## Cl6RbTa (R-3m)
r2SCAN+rVV10 results
average volume per atom: 27.8 Å³ per atom

## SSeSn3Te (Cm)
PBE0-1/3 results
average volume per atom: 29.1 Å³ per atom

## NiPt2Zn (P4/mmm)
DFT (r2SCAN) results
average volume per atom: 13.6 Å³ per atom

## YNiIr2Si2 (Imma)
DFT (r2SCAN) results
average volume per atom: 15.1 Å³ per atom

## CdN2Si (I-42d), biaxial ε_∥ = -1.2%, (001) plane
DFT (PBEsol) results
average volume per atom: 11.7 Å³ per atom

## Ru2SnZr (Fm-3m)
r2SCAN-L results
average volume per atom: 16.9 Å³ per atom

## ordered Ta0.625Nb0.375 (P4/mmm)
DFT (r2SCAN) results
average volume per atom: 18.0 Å³ per atom

## Be3B7N7Te3 (P1)
DFT (r2SCAN) results
average volume per atom: 13.9 Å³ per atom

## VGe (P213)
DFT (LDA) results
average volume per atom: 13.6 Å³ per atom

## AuK4RbSb2 (R-3m)
DFT (r2SCAN) results
average volume per atom: 37.4 Å³ per atom

## BaIrPtSi2 (I-4m2)
DFT (PBEsol) results
average volume per atom: 20.3 Å³ per atom

## AgAuBaMg2 (Fmm2)
hybrid DFT (HSE06) results
average volume per atom: 26.4 Å³ per atom

## C8H14Cl4O5Sn2 (P-1)
r2SCAN+rVV10 results
average volume per atom: 12.4 Å³ per atom

## C3Mo2NbTa (R3m)
hybrid DFT (HSE06) results
average volume per atom: 11.6 Å³ per atom

## Br2O6Sr (C2/c)
AM05 results
average volume per atom: 15.8 Å³ per atom

## Ag2PbS2Se2Sn (C2)
PET-MAD-S 1.6 (machine-learned potential) results
average volume per atom: 26.1 Å³ per atom

## orthorhombic perovskite CaCoO3
r2SCAN+U results
average volume per atom: 10.8 Å³ per atom

## Ag2AlGaO4 (C2/m)
DFT (PBEsol) results
average volume per atom: 11.4 Å³ per atom

## B2NP (Pmma)
rev-vdW-DF2 results
average volume per atom: 12.1 Å³ per atom

## AsGeMo (Cm)
DFT (r2SCAN) results
average volume per atom: 16.9 Å³ per atom

## ordered Mg0.25Cd0.25Zn0.5Se (I-42m)
hybrid DFT (HSE06) results
average volume per atom: 25.3 Å³ per atom

## Ca2N2Sn3Sr5 (Cmmm)
DFT (r2SCAN) results
average volume per atom: 27.6 Å³ per atom

## Ag3AsO4 (R3c), uniaxial strain ∥ [11-20]: -0.5%
hybrid DFT (HSE06) results
average volume per atom: 14.8 Å³ per atom
experiment: unstrained Ag3AsO4 (P-43n): volume = 14.31 Å³/atom (diffraction)

## GdO4Zr (P-1)
DFT (r2SCAN) results
average volume per atom: 12.5 Å³ per atom

## AgCl6Rb2Rh (P-3m1)
DFT (PBEsol) results
average volume per atom: 27.3 Å³ per atom

## KAuAt4O12 (C2)
DFT (r2SCAN) results
average volume per atom: 15.0 Å³ per atom

## AgAlTe2 (P4_2/m)
vdW-DF3-opt1 results
average volume per atom: 33.1 Å³ per atom
experiment: AgAlTe2 (I-42d): volume = 29.31 Å³/atom (diffraction)

## Al2CuSe4 (I-42m)
DFT (PBEsol) results
average volume per atom: 22.6 Å³ per atom

## In2AlGaSe6 (R3m)
rev-vdW-DF2 results
average volume per atom: 25.9 Å³ per atom

## ordered Cd0.4Hg0.6S0.2Te0.8 (Cm), uniaxial strain ∥ [010]: -2.4%
N12 results
average volume per atom: 32.7 Å³ per atom

## Cu2ZnSiS2Se2 (Fmm2)
DFT (LDA) results
average volume per atom: 18.7 Å³ per atom

## BaSrSn (P4/nmm)
DFT (PBEsol) results
average volume per atom: 40.6 Å³ per atom